lithium manganese sulfate [P2₁/c, no. 14], (100) facet, terminated by O (out of SO) over S (out of SO) and O, from the bulk band edges by r2SCAN+U → surface ionization energy 8.91 eV
hcp titanium, biaxially strained by +1.2% in the (101̄0) plane by TM → volume 17.4 Å³/atom; vs lab value: unstrained Ti (P63/mmc): volume 17.66 Å³/atom (diffraction)
magnesium monoxide, sodium–vacancy pair moving on the magnesium sublattice, charge state -3 by HSE06 hybrid DFT (remark: The guest and the vacancy have formal charges of one sign, so they may repel, and be kept together only by the definition) → migration barrier (in all three dimensions) 1.68 eV, top of the highest hop in which the guest moves 1.68 eV
SnInAgSc [Pmmm, no. 47] by r2SCAN meta-GGA → field gradient Vzz (Sc) 0.52 ×10²¹ V/m², field gradient's asymmetry (Sc) 0.68, quadrupole coupling size (Sc) 2.75 MHz, highest NQR line (Sc) 0.560 MHz, field gradient Vzz (Ag) 2.45 ×10²¹ V/m², field gradient's asymmetry (Ag) 0.50
Ru₅TaHf₂Si₂ [P4/mbm, no. 127] by r2SCAN meta-GGA → quadrupole coupling size (Ta) 91.8 MHz, highest NQR line (Ta) 19.7 MHz, field gradient Vzz (Si) -1.26 ×10²¹ V/m², field gradient's asymmetry (Si) 0.21
potassium metatantalate [Pm3̄m, no. 221], uniaxial [111] strain of -1% by r2SCAN meta-GGA → calculated band gap 2.60 eV; vs lab value: unstrained KTaO3 (perovskite, Pm-3m): band gap 3.5 eV (approximate)
Sc4Mg3Rh [P4/mmm] by r2SCAN meta-GGA → interband ε2 (3 eV) 8.1, interband ε2 (5 eV) 7.6
GaIn₂BaGe [Imm2, no. 44] by r2SCAN meta-GGA → resistivity times mean free path along worst axis 117 ×10⁻¹⁶ Ω m²
Co0.254Pt0.746 [Fm-3m], random alloy by r2SCAN meta-GGA → volume 14.4 Å³/atom
barium vanadate chloride apatite by r2SCAN meta-GGA → distance to the next valence band 0.00 eV
ZnY₂Ca [P4/mmm, no. 123] by r2SCAN meta-GGA → largest spin moment within a sphere 0.15 μB
AlAuHf₂ [I4/mmm, no. 139] by r2SCAN meta-GGA → density of states within about 0.2 eV of the Fermi level 0.809 states/eV per atom, mean Fermi velocity 4.429 10⁵ m/s
CrInBi₂O₆ [P2₁/c, no. 14], (101̄) facet, terminated by 2 O over O, Bi₂InCr, O, 2 O and O, from the bulk band edges by HSE06 hybrid DFT → surface electron affinity 2.81 eV
ordered BaTe₀.₅S₀.₅ [R3̄m, no. 166] by r2SCAN+rVV10 → field gradient Vzz (Ba) 0.68 ×10²¹ V/m², field gradient's asymmetry (Ba) 0.00, quadrupole coupling size (Ba) 3.85 MHz, highest NQR line (Ba) 1.93 MHz, field gradient Vzz (Te) 3.82 ×10²¹ V/m², field gradient's asymmetry (Te) 0.00
RhSbP [P2₁/c, no. 14], Se(P), defect formation energy minimized over growth conditions by r2SCAN with HSE06 band edges (remark: further charges may be stable) → formation energy with Fermi level in mid gap 0.45 eV
cadmium(II) telluride, Cl(Te)–Hᵢ pair by HSE06 hybrid DFT (remark: shallow levels aren't counted) → highest stable charge 2 e, lowest stable charge 0 e
Fe₂ScCaSi₂C [Cm, no. 8] by r2SCAN meta-GGA → electrons per atom (filled shells, C 2p) 3.4, band centre from the Fermi level (filled shells, C 2p) -3.79 eV
MoZrS₄ [C2/m, no. 12] by r2SCAN+D3(BJ) → volume 19.8 Å³/atom
Ir₂MoTa [P4/mmm, no. 123] by r2SCAN meta-GGA → field gradient's asymmetry (Ta) 0.00, field gradient's asymmetry (Mo) 0.00
ordered Ga₁.₅Al₁.₅O₄ [Cm, no. 8] by HSE06 hybrid DFT → calculated least direct gap 3.41 eV
cubic InP(100)/orthorhombic BaB₂Se₆(001) stack by r2SCAN+rVV10 with HSE06 band edges → valence offset (film less substrate) 1.44 eV, conduction offset (film less substrate) 0.23 eV
NdPr₂Na₃Se₆ [C2/m, no. 12] by HSE06 hybrid DFT (remark: 4f levels left out) → calculated least direct gap 2.89 eV
Pd₆CrTa [P4/mmm, no. 123] by r2SCAN meta-GGA → bulk modulus 187 GPa
C₁₀H₁₀N₄O₂ [C2/c, no. 15] by r2SCAN+rVV10 → electron mass (at 13° from [101]) 3.6 m_e, electron mass (at 5° from [10−1]) 17 m_e, electron mass (along b) 21 m_e
hexagonal lanthanum sesquioxide, T/K = 300 by r2SCAN meta-GGA → lattice thermal conductivity 3.9 W/(m K), isotopically pure lattice thermal conductivity 3.9 W/(m K), lattice thermal conductivity in 100 nm grains 3.1 W/(m K), lattice thermal diffusivity 1.8 mm²/s, isochoric heat capacity 2.18 MJ/(m³ K), heat capacity weighted anharmonic linewidth percent of frequency 3.9
InMgDy [P6̄2m, no. 189] by r2SCAN meta-GGA → highest phonon energy 36 meV
In2GeSe [I-42d] by r2SCAN + SOC (remark: The undoped crystal's own electrons and holes change the coefficient by 10 μV/K or more up to 10¹⁸ per cm³ at 300 K, up to 10¹⁹ at 600 K and up to 10²⁰ at 900 K, and the second set's often at heavier doping and lower temperature too. Those values, of which some even have their sign reversed, hang on the gap, and on giving electrons and holes the same relaxation time. r2SCAN usually makes a gap too narrow. HSE06 gives these bands a gap of 0.43 eV) → undoped Seebeck coefficient (a, 300 K) -200 μV/K, undoped Seebeck coefficient (a, 600 K) -110 μV/K, undoped Seebeck coefficient (a, 900 K) -89 μV/K, undoped Seebeck coefficient (c, 300 K) -199 μV/K, undoped Seebeck coefficient (c, 600 K) -110 μV/K, undoped Seebeck coefficient (c, 900 K) -86 μV/K
Dy2NiAs2 [P63/mmc] by r2SCAN meta-GGA → unscreened plasma energy of free electrons 2.14 eV, least unscreened plasma energy over polarisations 1.66 eV, lowest plasmon 0.56 eV, width of clear window above plasmon 0.00 eV, sunlight absorbed by an opaque piece 57 %, daylight through a 10 nm film 34 %
Tl₃Mn₂As₂ [I4/mmm, no. 139] by r2SCAN with spin-orbit coupling in second variation → orbital moment of the most magnetic atom in r2SCAN 0.020 μB
AuCsSeS₂ [C2/c, no. 15] by r2SCAN+rVV10 → distance to the next valence band 0.01 eV
CeSrN₂ [R3̄m, no. 166] by r2SCAN meta-GGA → energy above hull 0.0 meV/atom, cohesive energy 5.24 eV/atom, density 6.19 g/cm³
Ni2In-type strontium difluoride by r2SCAN meta-GGA → volume 14.0 Å³/atom; vs lab value: SrF2 (Fm-3m): volume 15.54 Å³/atom (diffraction)